DFT results

In experiments on AgO (C2/c), the volume is 13.31 Å³/atom (diffraction). Calculations on AgO (silver(II) oxide) (C2/m) with vdW-DF-C09 yield a mean atomic volume of 12.7 Å^3/atom.

With r²SCAN, we obtain for Sr2AgAl7 (P4mm) a plasma energy of 3.97 eV, a square root of the mean-square Fermi velocity of 7.64 ×10⁵ m/s, a ρ_0λ product of 25.5 ×10⁻¹⁶ Ω m², a smallest principal plasma frequency of 1.35 eV, a maximum Drude plasma frequency of 4.77 eV and a product of resistivity and electron mean free path along the most favourable axis of 18.0 ×10⁻¹⁶ Ω m².

With r²SCAN, we obtain for Ba3ZrSn2O9 (P-3m1) a V_zz(Zr) of -0.021 ×10²¹ V/m², a zirconium electric field gradient (EFG) asymmetry parameter of 0.00, an absolute value of the nuclear quadrupole coupling constant of zirconium of 0.087 MHz, a highest Zr NQR frequency of 0.026 MHz, a V_zz(Sn) of 0.23 ×10²¹ V/m² and a tin electric field gradient (EFG) asymmetry parameter of 0.00.

With r²SCAN, we obtain for tetragonal lanthanum oxyfluoride a Fröhlich polaron constant α of conduction electrons of 7.38, an α_h of 5.63 and a mean LO phonon frequency ω_LO of 60 meV.

With r²SCAN+rVV10, we obtain for ZnPtO3 (R3c) a magnetic moment of 0.00 μ_B/atom.

Calculations on Li3Pu2HfSe6 (C2/m) with r²SCAN yield a shortest Li–Se bond length of 2.69 Å, a shortest Hf–Se bond length of 2.71 Å and a shortest Pu–Se bond length of 2.92 Å.

With N12, we obtain for Cs2YbCl4 (I4/mmm) (at 3 GPa) (remark: without LO-TO splitting) a highest-frequency Γ mode without LO–TO splitting of 304 cm^-1.

Calculations on AgHg2AlSe3S (Cm) with GGA-PBEsol (remark: without LO-TO splitting) yield a highest-frequency Γ mode without LO–TO splitting of 397 cm^-1.